Simulation summary

Formula	Symmetry	System	Functional	Remark	Result	lab value
rhombohedral CaLa<sub>2</sub>TiO<sub>6</sub>	R-3	-	r2SCAN	-	bulk modulus 130 GPa	-
triclinic C<sub>9</sub>H<sub>13</sub>AgBr<sub>2</sub>N<sub>4</sub>S	P-1	-	r2SCAN+rVV10	-	electron density of states mass 8.7 m_e; effective density of conduction states at 300 K 6.4e+20 per cm³; distance to the next conduction band 0.00 eV; hole mass 16 m_e; hole density of states mass 8.0 m_e; effective density of valence states at 300 K 5.7e+20 per cm³	-
C-type Y<sub>2</sub>O<sub>3</sub>	-	vacancy–N complex (VY–NO)	HSE06	the host may rearrange around v_Y(+2); a lower state of v_Y(+2) may be missing	binding energy (positive if they attract) (Fermi level at the host's own trapped hole's level) 3.41 eV	-
tetragonal MgZr<sub>2</sub>In	P4/mmm	-	PBEsol	-	energy of formation -0.22 eV/atom	-
tetragonal ScGe<sub>2</sub>TaO<sub>8</sub>	I-4m2	mobile electrons	r2SCAN + SOC	-	Seebeck coefficient at 300 K (doping 1e+18 per cm³) -645 μV/K; Seebeck coefficient at 300 K (doping 1e+19 per cm³) -447 μV/K; Seebeck coefficient at 300 K (doping 1e+20 per cm³) -255 μV/K; Seebeck coefficient at 300 K (doping 1e+21 per cm³) -102 μV/K	-
monoclinic Au<sub>2</sub>SeS	Cm	-	HSE06	-	computed band gap 0.57 eV	-
monoclinic Y<sub>4</sub>Ga<sub>2</sub>O<sub>9</sub>	P2<sub>1</sub>/c	-	HSE06	-	computed least direct gap 5.34 eV; computed band gap with spin-orbit coupling 5.34 eV	-
Mg6Zr2Zn	I4/mmm	spin-orbit: if heavy	r2SCAN	-	logarithmic mean energy of the phonons that couple in r2SCAN, with any correction for spin-orbit coupling 11.8 meV; London penetration depth without defects in r2SCAN, with any correction for spin-orbit coupling 60 nm; coherence length without defects in r2SCAN, with any correction for spin-orbit coupling 338 nm; spread of the superconducting gap over the Fermi surface in r2SCAN, with any correction for spin-orbit coupling 81 %; product of λ and the phonons' mean square energy in r2SCAN, with any correction for spin-orbit coupling 145 meV²	-
tetragonal FeIr<sub>6</sub>Ga	P4/mmm	-	r2SCAN	-	nearest neighbours (Fe–Ir) 2.68 Å; nearest neighbours (Ir–Ir) 2.68 Å; nearest neighbours (Ir–Ga) 2.71 Å	-
tetragonal Pt<sub>5</sub>Au<sub>4</sub>(110) surface	I4/mmm	film 12.0 angstroms in thickness	r2SCAN+SOC	-	work function 5.46 eV	-
Mg3Sb2	C2/m	-	r2SCAN+rVV10	-	bulk over shear modulus 2.49; longitudinal sound speed 4.06 km/s; transverse sound speed 2.08 km/s; mean sound speed 2.33 km/s; Debye temperature 231 K; minimum lattice thermal conductivity 0.51 W/(m K)	Mg3Sb2 (P-3m1): longitudinal speed of sound 3.79 km/s, transverse speed of sound 1.98 km/s, Debye temperature 241 K (single crystal, calorimetric, T^3 term of low-temperature heat capacity)
amorphous Ge<sub>0.35</sub>Sb<sub>0.14</sub>Se<sub>0.51</sub>	-	-	r2SCAN	a learned potential made the glass	static dielectric constant 18.374	-
tetragonal HfNi<sub>12</sub>Al<sub>3</sub>	P4/mmm	-	r2SCAN + SOC	-	magnetic anisotropy constant -0.063 MJ/m³; magnetic anisotropy energy -0.010 meV per magnetic atom; spin magnetisation 0.16 T	-
MgNi2CoO6	R3	-	r2SCAN+U	-	shear modulus 100 GPa; Young's modulus 258 GPa	-
spinel HgAl<sub>2</sub>Se<sub>4</sub>	-	-	HSE06	-	computed least direct gap 1.40 eV; computed band gap with spin-orbit coupling 1.26 eV; computed least direct gap with spin-orbit coupling 1.26 eV	-
rhombohedral Cu<sub>4</sub>Al<sub>3</sub>	R-3	-	r2SCAN	-	shear modulus 52.1 GPa; Young's modulus 139 GPa; Poisson ratio 0.34; density 6.30 g/cm³; hydrostatic bulk modulus 142 GPa; universal anisotropy index 9.0	Cu4Al3 (ζ): density 5.6 g/cm³